Task: estimate the r2SCAN+U result for LiTlMoF6 in C2.
Answer: unsigned on-site spin magnetic moment (Mo, w/ SOC) 1.09 Bohr magnetons and net spin moment μ_S from a spin-orbit calculation 2.00 μB per formula unit

Task: estimate the r2SCAN result for Ca₄AsSeSCl in I4̄m2 (ε_[100] = -1%, uniaxial).
Answer: lowest zone-centre optic mode frequency (negative when imaginary) 93.82 cm⁻¹, mean electronic dielectric constant ε_∞ 5.268 and mean long-wavelength refractive index 2.295

Task: estimate the r2SCAN result for Ba₂PtSi in P2₁/m.
Answer: bare Drude plasma energy 1.89 eV, unscreened plasma energy (minimum over polarisation directions) 1.10 eV, lowest volume plasmon energy E_p 8.83 eV, solar absorptance at zero transmittance 57 %, visible light transmission (VLT) through a 10 nm film 39 % and spectral extent of optical hyperbolicity 0.00 eV

Task: estimate the PBEsol result for CaIn₄BiSb in Cm.
Answer: V/N 26.7 Å^3/atom

Q: What does r2SCAN+U give for InU₃O₁₀ in P1̄?
A: The formation energy relative to the convex hull is 0.0 meV per atom and the ρ is 7.66 g/cm³.

Q: What does r2SCAN+rVV10 give for La4N2Se3 in C2/c (at 300 K)?
A: The median free path of the heat carriers is 25 nm, the median group speed of heat-conducting phonon modes is 2.2 km s⁻¹ and the median phonon scattering time for heat-carrying modes is 11 ps.

Q: What does Eliashberg theory (on r2SCAN's linear response, with PBEsol's spin-orbit correction) give for TaW in Cmmm?
A: The linear specific heat coefficient γ_el (r2SCAN, incl. any SOC correction) is 5.39 mJ/(mol K²), the anisotropic Migdal–Eliashberg critical temperature T_c (r²SCAN, SOC-corrected where applicable) is 0.7 K, the EPC constant λ (r2SCAN, SOC-corrected where applicable) is 0.44, the isotropic Eliashberg T_c (r2SCAN, SOC-corrected where applicable) is 0.5 K, the clean-limit London penetration depth (r2SCAN, with any spin-orbit correction) is 32 nm and the ξ_clean (r²SCAN, incl. spin-orbit coupling correction, if any) is 1198 nm.

Q: What does r2SCAN give for GaAlTe₃ in Cmc2₁?
A: The bulk modulus B is 26 GPa.

Task: estimate the r2SCAN result for L12 ScGa3 in Pm-3m.
Answer: absorption cross section per unit volume of a small sphere in water from 400 to 700 nm 9.3 μm²/μm³ and absorption cross section per unit volume of a small sphere in water from 700 to 1350 nm 3.9 μm²/μm³

Task: estimate the r2SCAN result for Hf₃Mn₂Al in P4/mmm.
Answer: occupation n_5d per Hf atom 3.1, Hf 5d-band center vs. E_F (occupied states) -1.99 eV, occupation n_3d per Mn atom 6.0, Mn 3d-band center vs. E_F (occupied states) -1.11 eV, occupation n_3p per Al atom 2.4 and Al 3p-band center vs. E_F (occupied states) -2.75 eV

Q: What does r2SCAN give for Y5PdCu4 in P4/mmm?
A: The R at λ = 450 nm is 33 %, the R at λ = 550 nm is 38 %, the R at λ = 633 nm is 53 % and the R at λ = 650 nm is 58 %.

Q: What does r2SCAN give for sodium bifluoride (NaHF₂) in R3̄m?
A: The band-gap shift per unit pressure is 103 meV/GPa, the theoretical dE_g/d ln V is -3.56 eV, the theoretical a_V (lowest direct gap) is -4.03 eV and the B is 34.6 GPa.

Task: estimate the r2SCAN result for Sc₃O in P3̄m1.
Answer: surface energy weighted by Wulff facet area fractions 0.75 J/m2, percentage area of the main crystallographic form in the equilibrium habit 56 %, Wulff shape flatness 2.88, elongation of the equilibrium crystal habit 1, sphericity of the Wulff shape 0.76 and formation energy of a 5 nm nanoparticle -1.398 eV/atom

Q: What does PBEsol give for ZnSnPBi in Cc?
A: The ρ is 6.414 g/cm³, the mean nearest-neighbour (NN) spacing is 2.489 Å, the a is 8.555 Å, the b is 8.578 Å, the unit cell dimension c is 7.333 Å and the ∠(a, c) of the conventional cell is 125.3 °.

Q: What does r2SCAN give for vanadium oxytrifluoride (VOF₃) in P2₁/c?
A: The fixed-lattice el-ph contribution to dE_g/dT at 300 K is -1.33 meV/K, the zero-point vibrational correction to the bandgap without lattice expansion is -995 meV and the electron-phonon renormalization of the band gap at 300 K (fixed lattice) is -1274 meV.

Task: estimate the r2SCAN result for CaAu₂Sn in P6₃/mmc.
Answer: bulk modulus B 74 GPa

Task: estimate the r2SCAN+rVV10 result for Sr₂VS₄ in Pnn2 (evaluated at temperature T = 300 K).
Answer: cubic-to-harmonic force ratio in percent at classical thermal displacements 19, four-phonon share of heat-carrying phonon scattering in per cent 12 and wave-like tunneling share of κ_L in percent 33

Q: What does r2SCAN give for CdHgS₂ in R3m?
A: The direction-averaged hole mass m_h (harmonic mean) is 0.178 mₑ.

Task: estimate the r2SCAN result for KRbNaHoF₆ in P4/nmm.
Answer: magnetic moment per atom 0.40 μB/atom

Q: What does HSE06 give for SrVTeO₆ in P312?
A: The maximum absolute local magnetic moment on V (atomic-sphere integration) is 0.80 Bohr magnetons.

Task: estimate the r2SCAN+U+rVV10 result for NaTlMnCl₅ in C2/c.
Answer: V/N 27.4 Å^3/atom

Task: estimate the HSE06 result for Ir4Ga8Si in Cmce.
Answer: theoretical bandgap 0.58 eV

Task: estimate the r2SCAN+rVV10 result for C₄H₁₄Br₂N₂O in C2/c.
Answer: hole effective mass at 14° from the c* axis 1.8 mₑ, hole effective mass at 14 degrees from the crystallographic a direction 14 mₑ and hole effective mass along [010] 16 mₑ

Q: What does HSE06 give for Ga₃GeSbAs₂ in Pmn2₁?
A: The theoretical minimum direct band gap is 0.51 eV.

Q: What does r2SCAN+rVV10 give for SrRuSi₂ in P2₁/m?
A: The E_form is -0.63 eV/atom.

Q: What does r2SCAN+rVV10 give for amorphous PbBaBiOx (Pb:Ba:Bi = 50:35:15) (remark: a learned potential made the glass; this method failed its lab check; its conductivities tend to be low)?
A: The k_AF (T = 100 K) is 0.211 W/(m·K), the k_AF (T = 150 K) is 0.258 W/(m·K), the k_AF (T = 200 K) is 0.291 W/(m·K), the k_AF (T = 250 K) is 0.312 W/(m·K), the k_AF (T = 400 K) is 0.343 W/(m·K) and the k_AF (T = 500 K) is 0.351 W/(m·K).

Task: estimate the r2SCAN+rVV10 result for C₃H₆N₆O₅ in P2₁/c.
Answer: V/N 9.3 Å^3/atom
Measurements on it find a volume of 9.64 Å³/atom (173 K, diffraction).

Task: estimate the r2SCAN+D3(BJ)-ATM result for YIn₄P₅ in I4̄m2.
Answer: theoretical bandgap 1.08 eV

Task: estimate the r2SCAN result for TaFe₂Ru in P4mm.
Answer: electric field gradient V_zz at Ta 5.84 ×10²¹ V/m², quadrupole asymmetry parameter for tantalum 0.00, abs(C_Q) for Ta 448 MHz, maximum tantalum nuclear quadrupole resonance (NQR) frequency 96.0 MHz, electric field gradient V_zz at Ru -2.77 ×10²¹ V/m² and quadrupole asymmetry parameter for ruthenium 0.00

Task: estimate the PBE0 result for Mn₄Nb₂O₉ in P3̄c1.
Answer: theoretical bandgap 4.40 eV

Q: What does r2SCAN+rVV10 give for TlAg₃MnSe₄ in P4̄3m?
A: The bare Drude plasma energy is 1.94 eV, the lowest volume plasmon energy E_p is 12.68 eV, the solar absorptance at zero transmittance is 74 %, the visible light transmission (VLT) through a 10 nm film is 76 % and the mean imaginary part of the interband dielectric function from 800 to 2500 nm is 5.8.

Q: What does r2SCAN+rVV10 give for C₁₁H₁₅ClN₄ in P2₁?
A: The bulk modulus B is 13 GPa.